First-principles data

1. SrPbO3 [R-3]: GGA-PBEsol computed band gap 1.47 eV [expt.: SrPbO3 (Pnma): band gap 1.76 eV (optical)]
2. MoPd3 [Pmmn, no. 59]: r²SCAN computed band gap 0.00 eV
3. SrGaAsO [P6_3mc, no. 186], holes: HSE06 + SOC maximum power factor divided by relaxation time at room temperature with a Seebeck coefficient magnitude of at least 100 μV/K 3.9 ×10¹⁰ W/(m K² s), maximum power factor divided by relaxation time at 600 K with a Seebeck coefficient magnitude of at least 100 μV/K 21 ×10¹⁰ W/(m K² s)
4. sinoite (Si2ON2), S on the O site, in the growth limit that most favours this defect: r2SCAN with HSE06 band edges defect formation energy at the valence band maximum (q = -1) 7.18 eV, defect formation energy at the valence band maximum (q = -2) 12.67 eV, defect formation energy at the valence band maximum (q = -3) 19.82 eV
5. NiAsSe(110) [P2_13, no. 198], outermost layer Ni2AsSe, subsurface 2 As: r²SCAN work function φ 4.84 eV
6. Sr2ScRhO5 [Cmc2_1, no. 36]: r²SCAN electron m* (∥ a) 0.92 m0, electron effective mass along the c axis 1.8 m0, electron m* (∥ b) 36 m0
7. CaF2 [Fm-3m, no. 225], F–vacancy complex (F_i–v_Ca): PBE0 acceptor level (0/-) above E_v 1.82 eV, double acceptor level (-/2-) above E_v 3.08 eV
8. Sc2PdCuAl4 [Amm2, no. 38]: HSE lowest Γ-point phonon frequency excluding acoustic modes (imaginary reported as negative) 127.1 cm^-1
9. Mg30NiTiO32 [P4/mmm]: r2SCAN+U average atomic basin volume of magnesium from Bader analysis 4.5 Å³, average atomic basin volume of nickel from Bader analysis 10.7 Å³, average atomic basin volume of titanium from Bader analysis 7.8 Å³, average atomic basin volume of oxygen from Bader analysis 14.0 Å³
10. 15R-SiC, pressurized to 15 GPa: mTASK computed band gap 2.72 eV [expt.: SiC (15R, R3m) at ambient pressure: band gap 2.9 eV (indirect)]
11. Li4NiGeO6 [C2]: r2SCAN+U m_e* (DOS) 4.4 m0, conduction band effective density of states N_c at room temperature 2.3e+20 cm^-3, energy distance from the lowest conduction band to the next 0.19 eV, hole effective mass m_p* 2.5 m0, hole density-of-states effective mass 3.6 m0, effective density of states at the valence band edge at room temperature 1.7e+20 cm^-3
12. Pr2GeBrCl [P3m1]: r2SCAN+rVV10 NN Pr–Cl separation 2.92 angstrom, NN Pr–Ge separation 3.00 angstrom, NN Pr–Br separation 3.07 angstrom
13. rhombohedral LaAlO3(01-12) grown on cubic Sc4C3(100): r2SCAN+rVV10 shortest interfacial contact distance 1.92 angstrom
14. Y12Co35AlB24 [Cmmm, no. 65]: r²SCAN mass density 7.28 g/cc, energy relative to competing phases 58 meV atom⁻¹, cohesive energy per atom 5.49 eV atom⁻¹, Fermi-level density of states 0.24 per eV per atom
15. La6SbP2Te3 [C2/m, no. 12]: r2SCAN+rVV10 ρλ figure of merit along the worst transport axis 50.5 ×10⁻¹⁶ Ω m²
16. LaHfTa3O11 [C2, no. 5]: r2SCAN shifted to the HSE06 gap long-wavelength index of refraction 2.07, high-frequency dielectric constant 4.30, n at 589 nm 2.12, birefringence Δn at long wavelengths 0.012, Δn(589 nm) 0.014, Abbe coefficient 33